Computed values

terbium cobalt germanide TbCo2Ge2 (#139) by r2SCAN meta-GGA => bulk modulus K 124 GPa
TaS2 (P63/mmc) by r²SCAN+rVV10 => unscreened plasma energy of the conduction electrons 2.14 eV, smallest principal Drude plasma energy ħω_p 0.85 eV, lowest plasmon excitation energy 0.82 eV, interband transition threshold 1.57 eV, transparency bandwidth above the plasmon resonance 0.76 eV, solar absorptance at zero transmittance 73 %; vs experimental value: plasma energy 2.98 eV (single crystal, in the basal plane, in-plane reflectivity)
intermetallic Pu2Ni17 (#194) by r2SCAN meta-GGA => N(EF) with SOC 1.30 per eV per atom
indium vanadium fluoride In2VF4 (#55) by r²SCAN+U => indium electric field gradient (Vzz) 6.84 ×10²¹ V/m², (Vxx − Vyy)/Vzz at the In site 0.07, modulus of the indium nuclear quadrupole coupling e²Qq/h 128 MHz, highest In NQR frequency 21.3 MHz, vanadium electric field gradient (Vzz) -2.14 ×10²¹ V/m², (Vxx − Vyy)/Vzz at the V site 0.92
barium antimonide Ba3Sb (#62) by r²SCAN+rVV10 => magnetization M 0.00 μB/atom
yttrium tin telluride Y5SnTe5 (#12), F interstitial (F_i) by r²SCAN+rVV10 => binding energy of an extra fluorine atom to the host lattice 3.94 eV, volume change on inserting one F atom 12.0 Å³, change in total magnetic moment of the cell on adding one F atom 0.00 μ_B
intermetallic BaAu2ZnAl (#119) by r2SCAN meta-GGA => ρλ product along the least favorable axis 32.6 ×10⁻¹⁶ Ω m²
thallium scandium neptunium sulfide Tl2Sc2NpS6 (#12) by r²SCAN+rVV10 => ΔHf -1.65 eV atom⁻¹